{"formula": "Zn2Sb", "sg": "C2/m", "xc": "r²SCAN", "Zn 3d orbital occupancy per atom": 10, "occupied Zn 3d band centre relative to EF [eV]": -7.65, "Sb 5s orbital occupancy per atom": 1.9, "occupied Sb 5s band centre relative to EF [eV]": -9.27, "Sb 5p orbital occupancy per atom": 4.0, "occupied Sb 5p band centre relative to EF [eV]": -3.08}
{"formula": "GeO4Sr2", "sg": "No. 139", "xc": "vdW-DF3-opt2", "theoretical Eg (direct) [eV]": 3.188}
{"formula": "tetragonal O3SrTi", "sg": "No. 140", "case": "-1% uniaxial strain parallel to [100]", "xc": "r²SCAN", "volume [Å3/atom]": 11.9, "lab value": "unstrained O3SrTi (I4/mcm): volume 11.84 Å³/atom (diffraction)"}
{"formula": "AgGaTeSe", "sg": "I212121", "xc": "r2SCAN with spin–orbit coupling", "remark": "The undoped crystal's own electrons and holes change the coefficient by 10 μV/K or more up to 10¹⁸ per cm³ at 900 K, and the second set's often at heavier doping and lower temperature too. Those values hang on the gap, and on giving electrons and holes the same relaxation time. r2SCAN usually makes a gap too narrow. HSE06 gives these bands a gap of 1.18 eV", "S (undoped, 600 K) [μV K⁻¹]": -441, "S (undoped, 900 K) [μV K⁻¹]": -306}
{"formula": "BaCr2O6Re", "sg": "No. 182", "xc": "r2SCAN+U", "remark": "the magnetic order is undecided", "max. atomic moment [μ_B]": 2.42, "magnetisation μ0M [T]": 0.00, "energy change from FM to the most stable non-FM ordering [meV per magnetic atom]": -88}
{"formula": "RuAs4", "sg": "P-1", "xc": "r²SCAN", "hole eff. mass (9° from [1−11]) [m0]": 0.34, "hole eff. mass (11° from [111]) [m0]": 0.85, "hole eff. mass (18° from [10−1]) [m0]": 2.2}
{"formula": "La2Rh4Sb3As", "sg": "P-4m2", "xc": "r²SCAN", "logarithmic derivative of the magnetic moment with respect to volume": 2.02}
{"formula": "Cs2IN3", "sg": "No. 127", "case": "constrained to the Rb2N3I lattice", "xc": "revM06", "theoretical VBM–CBM gap [eV]": 6.72}
{"formula": "PdRh2Y5", "sg": "No. 140", "xc": "r²SCAN", "magnetisation μ0M [T]": 0.036, "spin polarization at the Fermi level [%]": -11}
{"formula": "Cl12CuMg5", "sg": "No. 12", "xc": "r2SCAN+rVV10", "local magnetic moment on Cu [μ_B]": 0.60}
{"formula": "C6Nb5Ta", "sg": "No. 12", "xc": "r²SCAN", "K0 [GPa]": 316}
{"formula": "TaMoB2", "sg": "Amm2", "xc": "r²SCAN", "11 component of the elastic stiffness tensor in Voigt notation [GPa]": 583, "12 component of the elastic stiffness tensor in Voigt notation [GPa]": 189, "13 component of the elastic stiffness tensor in Voigt notation [GPa]": 178, "22 component of the elastic stiffness tensor in Voigt notation [GPa]": 525, "23 component of the elastic stiffness tensor in Voigt notation [GPa]": 200, "33 component of the elastic stiffness tensor in Voigt notation [GPa]": 568}
{"formula": "As6B7N", "sg": "No. 119", "xc": "HSE06", "formation energy [eV per atom]": 0.02}
{"formula": "Ta2Se/aluminum antimonide (110) interface", "xc": "r²SCAN", "γ_int [J/m^2]": 0.09}
{"formula": "TaVMo2", "sg": "Fm-3m", "xc": "r²SCAN", "D_calc [g cm⁻³]": 11.34, "E_hull (compound itself excluded from the hull) [meV/atom]": 54, "E_coh [eV per atom]": 6.09, "D(EF) [per eV per atom]": 0.60}
{"formula": "BrGaPo", "sg": "No. 14", "case": "Sn_{Ga}", "xc": "HSE06", "(+1/0) defect level above the top of the valence band [eV]": 1.28, "(+1/0) defect level below the bottom of the conduction band [eV]": 0.91, "(0/−1) defect level above the top of the valence band [eV]": 1.51, "(0/−1) defect level below the bottom of the conduction band [eV]": 0.69}